Simulation summary

AgCr(SO4)2 (C2/m)
functional: r2SCAN+U
shear modulus μ: 27.9 GPa
tensile modulus: 71.3 GPa
Poisson's ratio σ: 0.28
density: 3.91 g/cc
bulk modulus under hydrostatic loading: 37.1 GPa
Ranganathan–Ostoja-Starzewski anisotropy index: 3.1

Ta3MoS6 (P6_322)
functional: r2SCAN
shear modulus μ: 84.0 GPa
tensile modulus: 203 GPa
Poisson's ratio σ: 0.21
density: 7.79 g/cc
bulk modulus under hydrostatic loading: 117 GPa
Ranganathan–Ostoja-Starzewski anisotropy index: 0.02

Sr3CaMn2O8 (P4mm)
functional: r2SCAN+U
shear modulus μ: 87 GPa
tensile modulus: 217 GPa

Ba2NiRuO6 (Fm-3m)
functional: r2SCAN+U
shear modulus μ: 70.7 GPa
tensile modulus: 182 GPa
Poisson's ratio σ: 0.29
density: 6.82 g/cc
bulk modulus under hydrostatic loading: 143 GPa
Ranganathan–Ostoja-Starzewski anisotropy index: 0.33

Pt2NiAl (I4/mmm)
functional: r2SCAN
shear modulus μ: 87.6 GPa
tensile modulus: 232 GPa
Poisson's ratio σ: 0.32
density: 14.5 g/cc
bulk modulus under hydrostatic loading: 221 GPa
Ranganathan–Ostoja-Starzewski anisotropy index: 0.49

Ca6AsP2N (P2_1/c)
functional: r2SCAN
shear modulus μ: 25.8 GPa
tensile modulus: 66.5 GPa
Poisson's ratio σ: 0.29
density: 2.63 g/cc
bulk modulus under hydrostatic loading: 51.7 GPa
Ranganathan–Ostoja-Starzewski anisotropy index: 0.71

Sc3Co2RuSn3 (P-62m)
functional: r2SCAN
shear modulus μ: 55.0 GPa
tensile modulus: 141 GPa
Poisson's ratio σ: 0.28
density: 7.27 g/cc
bulk modulus under hydrostatic loading: 104 GPa
Ranganathan–Ostoja-Starzewski anisotropy index: 0.33

Ti5SiSb2 (I4/mcm)
functional: r2SCAN
shear modulus μ: 72.9 GPa
tensile modulus: 184 GPa
Poisson's ratio σ: 0.27
density: 6.14 g/cc
bulk modulus under hydrostatic loading: 130 GPa
Ranganathan–Ostoja-Starzewski anisotropy index: 0.19

Nb5Te4 (I4/m)
functional: r2SCAN
shear modulus μ: 31 GPa
tensile modulus: 79 GPa

Ba5MgAg2 (I4/mcm)
functional: r2SCAN
shear modulus μ: 6.6 GPa
tensile modulus: 17.4 GPa
Poisson's ratio σ: 0.32
density: 4.33 g/cc
bulk modulus under hydrostatic loading: 16.1 GPa
Ranganathan–Ostoja-Starzewski anisotropy index: 0.56

NiAl (C2/m)
functional: r2SCAN
shear modulus μ: 81.6 GPa
tensile modulus: 211 GPa
Poisson's ratio σ: 0.29
density: 5.96 g/cc
bulk modulus under hydrostatic loading: 168 GPa
Ranganathan–Ostoja-Starzewski anisotropy index: 1.9
expt.: NiAl (Pm-3m): Poisson's ratio = 0.313 (polycrystal, 295 K); NiAl (B2, Pm-3m): shear modulus = 71.5 GPa (298 K), Young's modulus = 206 GPa; NiAl (Pm-3m): density = 5.86 g/cm³, bulk modulus = 158 GPa

Ti3TaSn2 (P-3m1)
functional: r2SCAN
shear modulus μ: 56.9 GPa
tensile modulus: 149 GPa
Poisson's ratio σ: 0.31
density: 8.55 g/cc
bulk modulus under hydrostatic loading: 128 GPa
Ranganathan–Ostoja-Starzewski anisotropy index: 0.55

AuGaSe2 (P42/m)
functional: r2SCAN+rVV10
shear modulus μ: 8.1 GPa
tensile modulus: 20.7 GPa
Poisson's ratio σ: 0.28
density: 6.19 g/cc
bulk modulus under hydrostatic loading: 14.4 GPa
Ranganathan–Ostoja-Starzewski anisotropy index: 1.7

ScPt2Ge (Cmcm)
functional: r2SCAN
shear modulus μ: 62.4 GPa
tensile modulus: 167 GPa
Poisson's ratio σ: 0.34
density: 12.7 g/cc
bulk modulus under hydrostatic loading: 168 GPa
Ranganathan–Ostoja-Starzewski anisotropy index: 1.4

Ho3FeB7 (Cmcm)
functional: r2SCAN
shear modulus μ: 157 GPa
tensile modulus: 362 GPa
Poisson's ratio σ: 0.16
density: 8.50 g/cc
bulk modulus under hydrostatic loading: 176 GPa
Ranganathan–Ostoja-Starzewski anisotropy index: 0.05

ThRu2Si2 (I4/mmm)
functional: r2SCAN
shear modulus μ: 97 GPa
tensile modulus: 245 GPa

Ba4Nb2TeO12 (R3m)
functional: r2SCAN
shear modulus μ: 56.7 GPa
tensile modulus: 145 GPa
Poisson's ratio σ: 0.28
density: 6.37 g/cc
bulk modulus under hydrostatic loading: 108 GPa
Ranganathan–Ostoja-Starzewski anisotropy index: 0.68

K2Cu2Te5 (Cmcm)
functional: r2SCAN+rVV10
shear modulus μ: 16.9 GPa
tensile modulus: 42.3 GPa
Poisson's ratio σ: 0.25
density: 5.37 g/cc
bulk modulus under hydrostatic loading: 27.9 GPa
Ranganathan–Ostoja-Starzewski anisotropy index: 0.17

BiSc(PO4)2 (P-3m1)
functional: r2SCAN
shear modulus μ: 45.7 GPa
tensile modulus: 122 GPa
Poisson's ratio σ: 0.34
density: 4.72 g/cc
bulk modulus under hydrostatic loading: 124 GPa
Ranganathan–Ostoja-Starzewski anisotropy index: 2.5

Pr2Pd4P3 (I-4m2)
functional: r2SCAN
shear modulus μ: 52 GPa
tensile modulus: 137 GPa

Y2CoIrAl4 (Amm2)
functional: r2SCAN
shear modulus μ: 51.1 GPa
tensile modulus: 131 GPa
Poisson's ratio σ: 0.28
density: 6.06 g/cc
bulk modulus under hydrostatic loading: 96.9 GPa
Ranganathan–Ostoja-Starzewski anisotropy index: 0.77

ZrNi3Si2 (C2/m)
functional: r2SCAN
shear modulus μ: 89 GPa
tensile modulus: 231 GPa

Ti4GaGe7 (I-4m2)
functional: r2SCAN
shear modulus μ: 86.7 GPa
tensile modulus: 209 GPa
Poisson's ratio σ: 0.21
density: 6.68 g/cc
bulk modulus under hydrostatic loading: 117 GPa
Ranganathan–Ostoja-Starzewski anisotropy index: 0.14

Mg4Ni (I4/m)
functional: r2SCAN
shear modulus μ: 32 GPa
tensile modulus: 79 GPa